Calculated properties

At the r2SCAN with spin–orbit coupling level, Cu2HgSiTeS3 in Cm (remark: The undoped crystal's own electrons and holes change the coefficient by 10 μV/K or more up to 10¹⁸ per cm³ at 600 K and up to 10¹⁹ at 900 K, and the second set's often at heavier doping and lower temperature too. Those values, of which some even have their sign reversed, hang on the gap, and on giving electrons and holes the same relaxation time. r2SCAN usually makes a gap too narrow. HSE06 gives these bands a gap of 1.21 eV) shows a undoped Seebeck coefficient (best conducting, 300 K) of -275 μV/K, a undoped Seebeck coefficient (best conducting, 600 K) of -164 μV/K, a undoped Seebeck coefficient (best conducting, 900 K) of -136 μV/K, a undoped Seebeck coefficient (second, 300 K) of -608 μV/K, a undoped Seebeck coefficient (second, 600 K) of -374 μV/K and a undoped Seebeck coefficient (second, 900 K) of -282 μV/K.
According to G₀W₀@HSE06, Ga4Mg4AgK2NOF24 in Pm, no. 6 (start: HSE06) has a least direct gap by G0W0 from HSE06 of 6.45 eV and an excess of the least direct gap over the band gap by G0W0 from HSE06 of 0.00 eV.
According to DFT-PBEsol, RhAgCs2Cl6 in Fm-3m, no. 225 has a volume of 25.1 Å³/atom.
According to DFT-r2SCAN, Ba3MgIrO6 in R-3c has a rms displacement along one axis at 298 K (Ba) of 0.080 Å, a rms displacement along one axis at 298 K (Mg) of 0.083 Å, a rms displacement along one axis at 298 K (Ir) of 0.060 Å and a rms displacement along one axis at 298 K (O) of 0.088 Å.
At the DFT-r2SCAN level, ErRbP2O7 in P2_1/c, no. 14 shows an electrons per atom (filled shells, Rb 4p) of 6.0, a band centre from the valence band top (filled shells, Rb 4p) of -8.51 eV, an electrons per atom (filled shells, Er 5d) of 1.2, a band centre from the valence band top (filled shells, Er 5d) of -3.38 eV, an electrons per atom (filled shells, P 3p) of 1.1 and a band centre from the valence band top (filled shells, P 3p) of -4.94 eV.
According to DFT-HSE06, IrCdCl6 in C2, no. 5 has a calculated least direct gap of 0.94 eV.
At the DFT-r2SCAN level, LuK3Si2O7 in P6_3/mmc, no. 194 shows an electron mass (in the ab plane) of 0.64 m_e and an electron mass (along c) of 0.56 m_e.
At the DFT-HSE06 level, Al5GaInP7 in R3m, no. 160 shows a calculated smallest direct gap of 2.348 eV and a hole mass (harmonic mean over directions) of 0.392 m_e.
According to DFT-r2SCAN, PtYAs in P6_3/mmc, no. 194 has a mean on site force constant (Y) of 86 N/m, a mean on site force constant (Pt) of 124 N/m and a mean on site force constant (As) of 156 N/m.
According to r2SCAN+U, MgNi2O3 in P-3m1 (at 600 K) has a frequency below which heat is carried in 100 nm grains (50%) of 151 cm-1 and a frequency below which heat is carried in 100 nm grains (90%) of 366 cm-1.
According to DFT-r2SCAN, Y8Sr in Fmmm, no. 69 has an electrons per atom (filled shells, Y 4d) of 2.1 and a band centre from the Fermi level (filled shells, Y 4d) of -0.91 eV.
According to DFT-r2SCAN, Ti2ULi2Se6 in C2/m, no. 12 has a plasma frequency of 0.95 eV, a rms Fermi velocity of 1.56 ×10⁵ m/s, a lowest plasma frequency of 0.28 eV and a highest plasma frequency of 1.21 eV.
At the r2SCAN+rVV10 level, rhombohedral AlF3(01-12) grown on monoclinic ScTaO4(010) shows a work of separation of 1.11 J/m², a shortest distance across of 1.91 Å and an interface dipole of 2.54 eV.
At the SOGGA11 level, NbO2 in Pa-3, no. 205 shows a volume of 10.6 Å³/atom. When NbO2 (I41/a) is measured, the volume is 11.59 Å³/atom (diffraction).
According to DFT-PBEsol, Ba2SbSnP (010) in P2_1/m, no. 11 (t_film = 9.2 Å) has a surface electron affinity of 2.73 eV.
According to r2SCAN+U shifted to the HSE06 gap, Co2Bi11O20 in P1, no. 1 has a refractive index at 589 nm (at 8° from a) of 2.46, a refractive index at 589 nm (nearly perpendicular to the ac plane) of 2.54 and a refractive index at 589 nm (at 19° from c) of 2.64.
According to r2SCAN+rVV10 with HSE06 band edges, cubic MgSe(100)/tetragonal BiOF(001) has a valence offset (film less substrate) of 2.96 eV.
According to r2SCAN+rVV10 shifted to the HSE06 gap, 4H-SnS2 has a refractive index at 589 nm (across c) of 2.86 and a refractive index at 589 nm (along c) of 2.76. When SnS2 (P-3m1) is measured, the refractive index is 2.85 (in the basal plane) and the refractive index is 2.16 (along c).
At the r2SCAN with spin–orbit coupling level, holes in RhMgAgF6 in P-31c, no. 163 (remark: The holes are so heavy that they may hop rather than move in bands, which the calculation assumes) shows a Seebeck coefficient at 900 K (doping 1e+18 per cm³) of 873 μV/K, a Seebeck coefficient at 900 K (doping 1e+19 per cm³) of 674 μV/K, a Seebeck coefficient at 900 K (doping 1e+20 per cm³) of 476 μV/K and a Seebeck coefficient at 900 K (doping 1e+21 per cm³) of 278 μV/K.
According to r2SCAN+U, CaCuCmO3Cl in P4/nmm, no. 129 has an energy of formation of -2.59 eV/atom.
At the r2SCAN+SOC level, a neutral Ti vacancy in V3Ti2ZrC6 in P-1, no. 2 (simulation box of 24 atoms) shows a density of states within about 0.4 eV of the Fermi level of 0.319 states/eV per atom.
At the r2SCAN shifted to the HSE06 gap level, Cu2S in P4_32_12, no. 96 shows a refractive index at long wavelengths of 3.18, an electronic permittivity of 10.1, a refractive index at 589 nm of 3.81, a birefringence at long wavelengths of 0.062, a birefringence at 589 nm of 0.006 and an onset of direct absorption at 1 per μm of 1.93 eV.
At the r2SCAN+U+rVV10 level, MnRbI3 in P-1, no. 2 shows a Curie Weiss temperature of -108 K.
At the DFT-r2SCAN level, Nb4MoMn5 in P4/mmm shows an absorption of a small sphere in water (400 to 700 nm) of 8.4 μm²/μm³ and an absorption of a small sphere in water (700 to 1350 nm) of 3.4 μm²/μm³.
According to DFT-r2SCAN, In2Ti4CN in P-3m1, no. 164 has a colour CIELAB (L*) of 77, a colour CIELAB (a*) of -1, a colour CIELAB (b*) of 4 and a colour CIELAB (C*) of 4.
According to DFT-r2SCAN, Al2Pd3Mg in P4/mmm, no. 123 has a states at the Fermi level per eV per atom of its element (Pd 4d) of 0.20 and a states at the Fermi level per eV per atom of its element (Al 3p) of 0.32.
At the DFT-r2SCAN level, Zr3Mn2Ga6 in Pmmn shows a states at the Fermi level of 0.57 per eV per atom.
According to DFT-r2SCAN, Al6Ga2Ag in C2/c, no. 15 has a unscreened plasma energy of free electrons of 5.77 eV, a least unscreened plasma energy over polarisations of 5.51 eV, a lowest plasmon of 14.32 eV, a plasmonic quality −ε1/ε2 at 633 nm of 1.3, a sunlight absorbed by an opaque piece of 16 % and a daylight through a 10 nm film of 9 %.
According to DFT-r2SCAN, InZr2Sc3 in Pmc2_1, no. 26 has a states at the Fermi level of 0.68 per eV per atom.
According to DFT-r2SCAN, TaLuS4 in C2/c, no. 15 (under uniaxial strain of +1.5% in the [001] direction, other dimensions fixed) (remark: without LO-TO splitting) has a top optical phonon of 433 cm-1.
At the r2SCAN+rVV10 level, Ra2H2Te in I4/mmm, no. 139 shows a vibrational free energy (50 K) of 62 meV/atom, a vibrational free energy (100 K) of 55 meV/atom, a vibrational free energy (200 K) of 32 meV/atom, a vibrational free energy (298 K) of 0.0 meV/atom, a vibrational free energy (600 K) of -131 meV/atom and a vibrational free energy (1000 K) of -359 meV/atom.
At the DFT-r2SCAN level, YTaGa in P4/nmm shows a mean Bader basin volume (Y) of 17.3 Å³, a mean Bader basin volume (Ta) of 20.0 Å³ and a mean Bader basin volume (Ga) of 28.0 Å³.